{"compound": "Sc2PTe2", "space_group": "R-3m, #166", "method": "r2SCAN+rVV10", "mean imaginary part of the interband dielectric function from 800 to 2500 nm": 17}
{"compound": "InPuBr4", "space_group": "C2/c", "method": "r2SCAN+U", "magnitude of the spin contribution to the plutonium magnetic moment in the presence of SOC [Bohr magnetons]": 4.64, "total spin moment (SOC included) [μB per formula unit]": 4.86}
{"compound": "InGa4Sb2P3", "space_group": "Cm", "method": "GAM", "remark": "doubtful: the gap is so narrow that the bands may be inverted", "electron band mass [m0]": 0.04}
{"compound": "Cs2Pt(CN)4Br2", "space_group": "C2/c, #15", "method": "r²SCAN", "energy above the hull (EAH) [meV/atom]": 331, "energy of cohesion [eV per atom]": 4.86, "crystal density [g/cm^3]": 3.80, "formation energy per atom including spin-orbit coupling [eV per atom]": -0.299}
{"compound": "K6I5Br", "space_group": "C2/m, #12", "method": "r2SCAN+rVV10", "density-of-states mass of conduction electrons [m0]": 0.34, "CB effective density of states at 300 K [cm^-3]": 5.1e+18, "ΔE to next CB [eV]": 1.32, "hole effective mass [m0]": 2.7, "density of states effective mass of holes [m0]": 4.3, "valence-band effective DOS at 300 K [cm^-3]": 2.2e+20}
{"compound": "InTlF6", "space_group": "R-3, #148", "method": "HSE", "electron band mass [m0]": 0.52}
{"compound": "Ag2CdZn3Ga2S8", "space_group": "P1, #1", "system": "Zn vacancy (V_Zn), 1a site at (0.49, 0.83, 0.76)", "method": "r2SCAN with HSE06 band edges", "remark": "further charges may be stable", "(-2/-1) defect level above the top of the valence band [eV]": 1.01, "(-2/-1) defect level below the bottom of the conduction band [eV]": 1.66}
{"compound": "tongbaite (Cr3C2)", "method": "r²SCAN", "Cr-projected mean phonon frequency [cm-1]": 276, "C-projected mean phonon frequency [cm-1]": 534}
{"compound": "TbH2Br", "space_group": "R-3m, #166", "system": "600 K", "method": "r2SCAN+rVV10", "frequency below which phonons contribute 50% of κ_L [cm-1]": 70, "frequency below which phonons contribute 90% of κ_L [cm-1]": 156}
{"compound": "Mg6Ir", "space_group": "Cmcm, #63", "system": "(110) surface", "method": "r²SCAN", "γ_surf [J m⁻²]": 0.88}
{"compound": "Cr2C", "space_group": "Pnnm, #58", "method": "r²SCAN", "incompressibility [GPa]": 127}
{"compound": "ZnScGaO4", "space_group": "Imma, #74", "method": "r2SCAN + SOC", "spin-orbit-induced spin splitting in the valence band [meV]": 0.00, "valence-band spin-splitting constant [eV Å]": 0.00, "SOC-induced conduction-band spin splitting [meV]": 0.00, "SOC-induced spin-splitting parameter α (conduction band) [eV Å]": 0.00}
{"compound": "BaY2NiO5", "space_group": "Immm, #71", "system": "(100) surface, 5.6 Å thin film", "experiment": "bulk BaY2NiO5 (Immm): band gap = 2.3 eV (photoemission and inverse photoemission)", "method": "HISS", "remark": "not the ground state", "computed band-gap energy [eV]": 3.66}
{"compound": "delafossite ScCuO2", "space_group": "R-3m, #166", "system": "(11-20) plane strained biaxially by +1.5%", "method": "PBEsol+U", "frequency of the lowest Γ-point optical mode (negative values denote imaginary frequencies) [cm-1]": 128.0}
{"compound": "LaPuH2Cl4", "space_group": "P-6m2, #187", "method": "r2SCAN+rVV10", "energy above the hull (EAH) [meV/atom]": 40, "energy of cohesion [eV per atom]": 4.25, "crystal density [g/cm^3]": 5.02, "formation energy per atom including spin-orbit coupling [eV per atom]": -2.006}
{"compound": "Ba2DyBiO6", "space_group": "Fm-3m, #225", "system": "(311) surface", "method": "r²SCAN", "γ_surf [J m⁻²]": 1.15}
{"compound": "PtS", "space_group": "P42/mmc", "system": "interstitial S", "method": "r2SCAN with HSE06 band edges", "emission linewidth at 300 K for electron capture by the +1 charge state [eV]": 0.29}
{"compound": "P213 RuSi(100) with an I-42d SiO2(001) overlayer", "method": "r2SCAN+rVV10 with HSE06 band edges", "valence band discontinuity ΔE_v (positive if higher in the film) [eV]": -3.37, "conduction band discontinuity ΔE_c (positive if higher in the film) [eV]": 3.76}
{"compound": "BaNiF4", "space_group": "Cmc21, #36", "system": "F_i diffusion, ion charge: -1, path: the easiest", "method": "HSE06 on a learned potential's paths", "diffusion energy barrier [eV]": 0.12}
{"compound": "CoPdAl2", "space_group": "P4/mmm", "method": "r²SCAN", "intensity reflection coefficient at 450 nm [%]": 36, "intensity reflection coefficient at 550 nm [%]": 34, "intensity reflection coefficient at 633 nm [%]": 37, "intensity reflection coefficient at 650 nm [%]": 39}
{"compound": "La2Ni4AlSn3", "space_group": "P-4m2, #115", "method": "r²SCAN", "absorptive part of the interband relative permittivity at 0.5 eV": 66, "absorptive part of the interband relative permittivity at 0.75 eV": 29, "absorptive part of the interband relative permittivity at 1 eV": 21, "absorptive part of the interband relative permittivity at 1.25 eV": 16, "absorptive part of the interband relative permittivity at 1.5 eV": 15, "absorptive part of the interband relative permittivity at 2 eV": 13}
{"compound": "Pr2O2S", "space_group": "P-3m1, #164", "method": "r²SCAN", "S quadrupolar coupling constant C_Q (absolute value) [MHz]": 1.68, "highest-frequency S NQR line [MHz]": 0.840}
{"compound": "CuInS2", "space_group": "Pnma, #62", "experiment": "CuInS2 (chalcopyrite, I-42d): bulk modulus = 71.1 GPa", "method": "r²SCAN", "incompressibility [GPa]": 77}
{"compound": "Au2In2Ga", "space_group": "P21/m", "method": "r²SCAN", "spectral width of the indefinite-permittivity range [eV]": 0.00, "mean imaginary part of the interband dielectric function from 800 to 2500 nm": 45}